Crystal	Symmetry	System	Functional	Remark	Magnetic moment [μB per atom]	lab value
CuGaTeS	Cc	-	HSEsol	-	0.00	-
Zr2TiC2	#12	-	r2SCAN	-	0.00	-
ScRu3Ge	#174	-	r2SCAN	-	0.00	-
VCoGe	#62	-	r2SCAN	-	0.00	-
LiCoS4	#14	-	r2SCAN	-	0.00	-
PtNi3Cu2	#164	-	optB88-vdW	-	0.24	-
Mo26Sb	#229	-	r2SCAN	-	0.00	-
Co2FeGa	#123	-	r2SCAN	-	1.28	Co2FeGa (Fm-3m): saturation moment per atom 1.292 μB
MnNi2Rh5	#139	-	r2SCAN	-	0.08	-
La2CoPtGe4	Amm2	-	r2SCAN	-	0.00	-
TaTc	Pm-3m	-	r2SCAN	-	0.00	-
Pt2VNiGe2	#115	-	r2SCAN	-	0.47	-
fcc Ca	Fm-3m	-	r2SCAN+rVV10	-	0.00	-
RuTiTaO6	#102	-	BEEF-vdW	-	0.11	-
KPt2ZnGa2	P4/nmm	-	r2SCAN+rVV10	-	0.00	-
perovskite manganese metastannate	#62	-	r2SCAN+U	-	0.00	-
KSeO2F (potassium fluoroselenite)	#62	-	r2SCAN	-	0.00	-
Ca7Ge3N2	#12	-	r2SCAN	-	0.00	-
Rh3Co5	#119	on the lattice of Rh3Ir5	rMS-RPBEl	-	1.61	-
NaTl2TiF6	#139	-	r2SCAN+U	-	0.10	-
Li6CuB4O10	#2	-	r2SCAN+U	the magnetic order is undecided	0.05	-
BaAlF6	#225	-	r2SCAN	-	0.00	-
ZnZr6N4	#63	-	r2SCAN	-	0.00	-
Cu2CrScO4	#12	-	HSEsol	-	0.00	-